Q: What does B3LYP give for half-Heusler TiCoAs (space group F$\bar{4}$3m, No. 216)?
A: The calculated energy gap is 2.27 eV.

Q: What does HSE06@PBE give for rock-salt MgS (space group Fm-3m) (+2% uniaxial strain along [001])?
A: The calculated lowest direct bandgap is 4.785 eV.

Q: What does HSE06 give for CsBa$_2$Nb$_3$O$_{10}$ (space group P4/mmm, No. 123)?
A: The calculated E$_g$^dir is 3.20 eV.

Task: estimate the r2SCAN result for KCN (potassium cyanide) (space group Cc, No. 9).
Answer: mean atomic volume 22.5 Å3/atom

Task: estimate the PBE result for hexagonal osmium monoboride.
Answer: net magnetic moment μ 0.00 Bohr magnetons per atom

Task: estimate the PBEsol result for tetragonal barium tungstate.
Answer: D$_{calc}$ 6.481 g/cc, ⟨d$_{NN}$⟩ 1.948 Å, unit-cell parameter a 5.614 Å, lattice parameter c 12.53 Å and mean separation ⟨d⟩ between tungsten and its 4 closest neighbors 1.796 Å
Measurements on it find a density of 6.4 g/cm³ (tetragonal) and a = 5.61, c = 12.71 Å.

Task: estimate the r2SCAN result for AcCuCdSe$_3$ (space group Cmcm, No. 63).
Answer: D$_{calc}$ 7.40 g/cc and cohesive energy E$_c$ 3.91 eV atom⁻¹

Q: What does r2SCAN give for Ti$_2$PoS$_3$ (space group P$\bar{6}$m2, No. 187) (wavelength: 633, thickness: 10)?
A: The lowest plasma energy E$_p$ over electric-field directions is 0.82 eV, the reflectance R at λ = 633 nm is 45 %, the Q$_{LSP}$ (−ε′/ε″) at 633 nm is 0.27, the CIELAB L* is 66, the CIELAB a* is 10 and the yellowness (b*) is -6.

Q: What does vdW-DF give for NiCoSi$_2$ (space group P4/mmm, No. 123) (keeping the RuCoSi$_2$ lattice)?
A: The near-Fermi-level density of states (DOS, window half-width ≈ 0.2 eV) is 0.705 states/eV per atom and the mean magnitude of the group velocity on the Fermi surface is 3.524 10⁵ m/s.

Task: estimate the r2SCAN result for Ba$_3$MgMn$_2$O$_6$ (space group C2, No. 5).
Answer: mean atomic volume 17.1 Å3/atom

Task: estimate the r2SCAN+rVV10 result for GeAsSe (space group R-3m).
Answer: mean atomic volume 22.9 Å3/atom
In experiments on GeAsSe (Pnna), the volume is 24.94 Å³/atom (diffraction).

Q: What does r2SCAN give for Hf$_2$TiSi$_5$As (space group Pmmn, No. 59)?
A: The formation energy is -0.59 eV atom⁻¹.

Q: What does HSE06 give for Sb$_2$SeCl (space group R$\bar{3}$m, No. 166)?
A: The calculated energy gap is 0.00 eV.

Task: estimate the r2SCAN+U result for LiMnO(SO4) (space group P-1).
Answer: net magnetic moment μ 0.00 Bohr magnetons per atom

Task: estimate the r2SCAN result for LiInSe$_2$ (lithium indium diselenide) (space group Pna2$_1$, No. 33).
Answer: D$_{calc}$ 4.39 g/cc, decomposition energy (negative if stable) -72 meV/atom and cohesive energy E$_c$ 3.31 eV atom⁻¹
Measurements on it find a density of 4.47 g/cm³ (orthorhombic).

Task: estimate the r2SCAN result for SnCO$_3$ (tin(II) carbonate) (space group R3m, No. 160).
Answer: formation energy -1.33 eV atom⁻¹

Q: What does PBEsol give for In2PAs (space group P3m1) (+2% biaxial strain in the (0001) plane) (remark: doubtful: the gap is so narrow that the bands may be crossed or inverted)?
A: The calculated energy gap is 0.03 eV.

Q: What does r2SCAN+U+rVV10 give for VCl$_2$·2H$_2$O (space group C2/m, No. 12)?
A: The calculated energy gap is 3.02 eV.

Q: What does r2SCAN give for Na5Li3Nb8O24 (space group R3)?
A: The min. optical phonon freq. (Γ point) is 58 cm^-1, the ω$_{max}$(Γ) with LO–TO splitting is 913 cm^-1 and the average polar-mode frequency ⟨ω⟩ is 172 cm^-1.

Task: estimate the r2SCAN result for MgRhF$_6$ (space group R$\bar{3}$, No. 148) (remark: the magnetic order is undecided).
Answer: maximum local magnetic moment 0.58 Bohr magnetons, saturation magnetization 0.12 T and energy of the lowest non-ferromagnetic order relative to the ferromagnetic state 0.0 meV per magnetic atom

Task: estimate the PBE result for Sn$_2$SiGeO$_8$ (space group Immm, No. 71) (remark: doubtful: it includes the strain energy of another functional's geometry).
Answer: mixing enthalpy with respect to Cmmm SnGeO$_4$ and Cmmm SnSiO$_4$ 3.140 meV/atom

Q: What does r2SCAN+rVV10 give for Li$_2$Ti$_2$WOF$_{14}$ (space group I4$_1$/a, No. 88)?
A: The D$_{calc}$ is 3.81 g/cc, the decomposition energy (negative if stable) is 15 meV/atom and the cohesive energy E$_c$ is 5.17 eV atom⁻¹.

Q: What does r2SCAN give for AgGaSnSe4 (space group I-4)?
A: The high-frequency dielectric constant is 7.67.

Task: estimate the r2SCAN result for Nb6IrAl (space group Pm-3).
Answer: D$_{calc}$ 9.39 g/cc, decomposition energy (negative if stable) -8 meV/atom, cohesive energy E$_c$ 6.55 eV atom⁻¹ and DOS at the Fermi level 0.78 per eV per atom